Simulation summary

Task: estimate the PBEsol+DMFT result for TiRhCoGe (space group R3m, No. 160) (-1.6% (0001) biaxial strain).
Answer: electronic specific-heat coefficient γ 33.996 mJ/(mol K²)

Q: What does r²SCAN+rVV10 give for BiMnIn2Se6 (space group C2/c)?
A: The distance to the convex hull is 79 meV atom⁻¹, the cohesive energy of the solid is 3.32 eV per atom, the N(EF) is 0.13 per eV per atom, the γ_band is 3.0 mJ/(mol K²), the theoretical density is 5.93 g/cm³ and the formation energy per atom including spin-orbit coupling is -0.538 eV per atom.

Q: What does PBEsol+DMFT give for 1T-VSe2 (space group P-3m1)?
A: The electronic specific-heat coefficient γ is 12.258 mJ/(mol K²).

Q: What does r²SCAN give for Au₂Zn₂In (space group P4/mbm, No. 127)?
A: The distance to the convex hull is 84 meV atom⁻¹, the cohesive energy of the solid is 2.60 eV per atom, the N(EF) is 0.28 per eV per atom, the γ_band is 3.25 mJ/(mol K²), the theoretical density is 11.84 g/cm³ and the formation energy per atom including spin-orbit coupling is -0.169 eV per atom.

Q: What does r²SCAN give for TiAu (space group P4/mmm, No. 123)?
A: The distance to the convex hull is 47 meV atom⁻¹, the cohesive energy of the solid is 4.48 eV per atom, the N(EF) is 0.75 per eV per atom, the γ_band is 3.52 mJ/(mol K²), the theoretical density is 12.02 g/cm³ and the formation energy per atom including spin-orbit coupling is -0.471 eV per atom.

Task: estimate the r²SCAN+U result for Bi2NiGeO6 (space group R3).
Answer: vibrational entropy S_vib at T = 50 K 22 J/(mol K), vibrational entropy S_vib at T = 100 K 66 J/(mol K), vibrational entropy S_vib at T = 200 K 154 J/(mol K), vibrational entropy S_vib at T = 298 K 227 J/(mol K), vibrational entropy S_vib at T = 600 K 381 J/(mol K) and vibrational entropy S_vib at T = 1000 K 504 J/(mol K)

Task: estimate the PBEsol+DMFT result for Zr₂TiV₃O₂ (space group Imm2, No. 44).
Answer: electronic specific-heat coefficient γ 24.064 mJ/(mol K²)

Task: estimate the PBEsol+DMFT result for V₂S (space group P4/nmm, No. 129).
Answer: electronic specific-heat coefficient γ 6.552 mJ/(mol K²)

Task: estimate the r²SCAN+rVV10 result for amorphous Ge21As9Se70 (remark: a learned potential made the glass).
Answer: vibrational entropy (300 K) 4.88 k_B per atom and energy of zero-point motion 28.0 meV atom⁻¹

Q: What does r²SCAN give for Ca₂Au₃P (space group Pmm2, No. 25)?
A: The distance to the convex hull is 65 meV atom⁻¹, the cohesive energy of the solid is 3.79 eV per atom, the N(EF) is 0.36 per eV per atom, the γ_band is 5.10 mJ/(mol K²), the theoretical density is 8.78 g/cm³ and the formation energy per atom including spin-orbit coupling is -0.835 eV per atom.

Task: estimate the r²SCAN result for UAsS (space group P4/nmm, No. 129).
Answer: distance to the convex hull 0.0 meV atom⁻¹, cohesive energy of the solid 5.25 eV per atom, N(EF) 0.53 per eV per atom, γ_band 3.78 mJ/(mol K²), theoretical density 8.91 g/cm³ and formation energy per atom including spin-orbit coupling -1.466 eV per atom
In experiments on it, the Sommerfeld coefficient is 21.99 mJ/(mol K²) (at a low temperature, from the heat capacity, on a single crystal) and the density is 9.326 g/cm³ (PbFCl type, X-ray diffraction).

Q: What does r²SCAN, harmonic, at constant volume give for CuBe2BS4 (space group I-4)?
A: The CV(298 K) from r2SCAN harmonic phonons is 150.4 J/(mol K).

Task: estimate the r²SCAN result for PrCuSn₂ (space group Cmcm, No. 63) (remark: 4f levels left out).
Answer: distance to the convex hull 24 meV atom⁻¹, N(EF) 0.19 per eV per atom, γ_band 1.76 mJ/(mol K²), theoretical density 7.68 g/cm³ and formation energy per atom including spin-orbit coupling -0.536 eV per atom

Q: What does r²SCAN give for Ca₂PtGeSi₂ (space group Fmmm, No. 69)?
A: The distance to the convex hull is 9 meV atom⁻¹, the cohesive energy of the solid is 4.67 eV per atom, the N(EF) is 0.32 per eV per atom, the γ_band is 4.56 mJ/(mol K²), the theoretical density is 5.28 g/cm³ and the formation energy per atom including spin-orbit coupling is -0.821 eV per atom.

Q: What does r²SCAN+rVV10 give for CsTmS₂ (space group R-3m, No. 166)?
A: The constant-volume heat capacity (Cv, 50 K) is 36.4 J/(mol K), the constant-volume heat capacity (Cv, 100 K) is 65.6 J/(mol K), the constant-volume heat capacity (Cv, 200 K) is 88.0 J/(mol K), the constant-volume heat capacity (Cv, 298 K) is 94.0 J/(mol K), the constant-volume heat capacity (Cv, 600 K) is 98.4 J/(mol K) and the constant-volume heat capacity (Cv, 1000 K) is 99.2 J/(mol K).

Task: estimate the r²SCAN result for Ba₄Bi₃MgO₁₂ (space group Im-3m, No. 229).
Answer: distance to the convex hull 14 meV atom⁻¹, cohesive energy of the solid 4.66 eV per atom, N(EF) 0.08 per eV per atom, γ_band 4.0 mJ/(mol K²), theoretical density 7.53 g/cm³ and formation energy per atom including spin-orbit coupling -2.049 eV per atom

Task: estimate the r²SCAN+rVV10 result for amorphous Ca40Si38Al22 oxide (remark: a learned potential made the glass).
Answer: vibrational entropy (300 K) 2.02 k_B per atom and energy of zero-point motion 85.8 meV atom⁻¹

Task: estimate the r²SCAN, quasi-harmonic to first order, at constant pressure, with the electrons' part, if any result for Ti2SnC MAX phase (space group P63/mmc).
Answer: r2SCAN isobaric heat capacity at 300 K 83.6 J/(mol K)

Task: estimate the r²SCAN+U result for AlV₂O₄ (space group I4₁/amd, No. 141).
Answer: distance to the convex hull 0.0 meV atom⁻¹, N(EF) 0.12 per eV per atom, γ_band 1.89 mJ/(mol K²) and theoretical density 4.53 g/cm³

Q: What does r²SCAN give for FeSi (space group Pm-3m, No. 221) (P = 9 GPa)?
A: The isotropically averaged linear thermal expansion coefficient (TEC) at 300 K is 6.953 ×10⁻⁶ K⁻¹, the macroscopic Grüneisen parameter at 300 K is 1.903, the Cp(300 K) is 41.02 J/(mol K) and the absolute entropy at 298.15 K is 34.32 J/(mol K).
Experimentally, FeSi (P213) at ambient pressure has a linear thermal expansion coefficient of 15.7 10⁻⁶/K (polycrystal, 273 K, dilatometry), a heat capacity of 11.4 cal/(mol K) (298 K) and a standard entropy of 44.7 J/(mol K) (298.15 K).

Task: estimate the r²SCAN result for Sc₂SbTe (space group P4/mmm, No. 123).
Answer: lowest zone-center optical phonon frequency (negative if imaginary) 61.69 1/cm, isotropically averaged linear thermal expansion coefficient (TEC) at 300 K 12.90 ×10⁻⁶ K⁻¹, linear thermal expansion coefficient perpendicular to the c axis at 300 K 13.21 ×10⁻⁶ K⁻¹, linear expansion coefficient α∥c at 300 K 12.29 ×10⁻⁶ K⁻¹, macroscopic Grüneisen parameter at 300 K 1.702 and Cp(300 K) 98.88 J/(mol K)

Task: estimate the r²SCAN result for Zr₄TaAl₃ (space group I4/mcm, No. 140).
Answer: distance to the convex hull 37 meV atom⁻¹, cohesive energy of the solid 5.60 eV per atom, N(EF) 0.60 per eV per atom, γ_band 11.28 mJ/(mol K²), theoretical density 6.53 g/cm³ and formation energy per atom including spin-orbit coupling -0.413 eV per atom

Task: estimate the r²SCAN result for Hf₄AuC₂Bi (space group P-6m2, No. 187).
Answer: distance to the convex hull 72 meV atom⁻¹, cohesive energy of the solid 6.51 eV per atom, N(EF) 0.56 per eV per atom, γ_band 10.48 mJ/(mol K²), theoretical density 13.79 g/cm³ and formation energy per atom including spin-orbit coupling -0.710 eV per atom

Task: estimate the r²SCAN result for Hf₅Co₆Al (space group Immm, No. 71).
Answer: distance to the convex hull 26 meV atom⁻¹, cohesive energy of the solid 5.75 eV per atom, N(EF) 0.32 per eV per atom, γ_band 9.1 mJ/(mol K²), theoretical density 11.58 g/cm³ and formation energy per atom including spin-orbit coupling -0.442 eV per atom

Task: estimate the r²SCAN result for Ta₃W (space group Cm, No. 8).
Answer: distance to the convex hull 30 meV atom⁻¹, cohesive energy of the solid 7.99 eV per atom, N(EF) 0.99 per eV per atom, γ_band 9.32 mJ/(mol K²), theoretical density 17.33 g/cm³ and formation energy per atom including spin-orbit coupling -0.032 eV per atom

Q: What does PBEsol+DMFT give for Ti₂Fe₄AlGa (space group Pmma, No. 51) ((2,2) superlattice)?
A: The electronic specific-heat coefficient γ is 28.320 mJ/(mol K²).

Task: estimate the r²SCAN result for Ag₂TeO₃ (space group P2₁/c, No. 14).
Answer: constant-volume heat capacity (Cv, 50 K) 55.2 J/(mol K), constant-volume heat capacity (Cv, 100 K) 86.4 J/(mol K), constant-volume heat capacity (Cv, 200 K) 115.2 J/(mol K), constant-volume heat capacity (Cv, 298 K) 129.0 J/(mol K), constant-volume heat capacity (Cv, 600 K) 143.4 J/(mol K) and constant-volume heat capacity (Cv, 1000 K) 147.0 J/(mol K)

Q: What does r²SCAN give for Mg₂Au₉ (space group C2/m, No. 12)?
A: The distance to the convex hull is 0.0 meV atom⁻¹, the cohesive energy of the solid is 3.42 eV per atom, the N(EF) is 0.25 per eV per atom, the γ_band is 6.4 mJ/(mol K²), the theoretical density is 15.84 g/cm³ and the formation energy per atom including spin-orbit coupling is -0.308 eV per atom.

Task: estimate the harmonic phonons in HSE06 (as a correction to r²SCAN's) result for MgZn₄O₅ (space group C2/m, No. 12) (element: O).
Answer: HSE06 ratio of the top to the bottom of the first phonon gap (1 if gapless) 1, E_ZPE from HSE06 phonons 55.2 meV atom⁻¹, vibrational contribution to the entropy at T = 298 K at the HSE06 level 213 J/(mol K), HSE06 harmonic constant-volume heat capacity CV at 298 K 207 J/(mol K), average O phonon frequency (HSE06) 386 1/cm and ⟨F⟩_O (HSE06) 152 N/m

Task: estimate the r²SCAN result for Sc₂Fe₃Co (space group R-3m, No. 166).
Answer: distance to the convex hull 0.0 meV atom⁻¹, cohesive energy of the solid 4.71 eV per atom, N(EF) 0.32 per eV per atom, γ_band 4.44 mJ/(mol K²) and theoretical density 6.05 g/cm³

Task: estimate the r²SCAN result for Ba₂In₃Sn (space group Pmm2, No. 25).
Answer: distance to the convex hull 32 meV atom⁻¹, cohesive energy of the solid 3.07 eV per atom, N(EF) 0.39 per eV per atom, γ_band 5.52 mJ/(mol K²), theoretical density 5.70 g/cm³ and formation energy per atom including spin-orbit coupling -0.652 eV per atom

Task: estimate the PBEsol+DMFT result for the (100) face of Co₅Pt₂ (space group C2/m, No. 12) (8.0 Å slab).
Answer: electronic specific-heat coefficient γ 270.41 mJ/(mol K²)